Simulation summary

PET-OMAD-S+D3(BJ) (machine-learned potential) run on BeHg4S5 (I-4, no. 82) finished: E_f = -0.4 eV atom⁻¹
r²SCAN with HSE06 band edges run on Y3CuO6 (P-1, no. 2), yttrium self-interstitial (Y_i), atomic chemical potentials pinned by the products of host decomposition (remark: further charges may be stable) finished: energy of defect formation with the Fermi level at the gap centre = 2.31 eV
r²SCAN+rVV10 with HSE06 band edges run on fcc Co(100) contact on tetragonal MnF2(100) (remark: this method failed a lab check: a barrier's change between two metals on one substrate) finished: n-type barrier height = 2.72 eV, p-type barrier height = 2.10 eV
r²SCAN run on Sc8P3Se4S (R-3m, no. 166) finished: CIELAB lightness L* = 55, CIELAB a* = 1, b* value = -6, colour coordinate C* (CIELAB) = 6
r²SCAN run on CuIrS4 (P21/c, no. 14) finished: R at λ = 450 nm = 32 %, R at λ = 550 nm = 34 %, R at λ = 633 nm = 41 %, R at λ = 650 nm = 43 %
r²SCAN run on wurtzite ZnS, uniaxial strain ε = +1.5% along [1-100] finished: strain energy = 1.220 meV per atom, uniaxial stress (tension positive) = 1.464 GPa
SevenNet-l3i5 (machine-learned potential) run on Y2GeO5 (Cmc21, no. 36), -1% equibiaxial strain in (001) finished: volume per atom = 14 Å3/atom [lab value: unstrained Y2GeO5 (C2/c): volume 14.09 Å³/atom (300 K, diffraction)]
MS1 run on CoIr2In3 (P-3m1) finished: electronic DOS in a window of about ±0.2 eV centered on the Fermi energy = 0.374 states/eV per atom, DOS spin polarization near E_F = 33.94 %, maximum local spin moment = 1.588 μ_B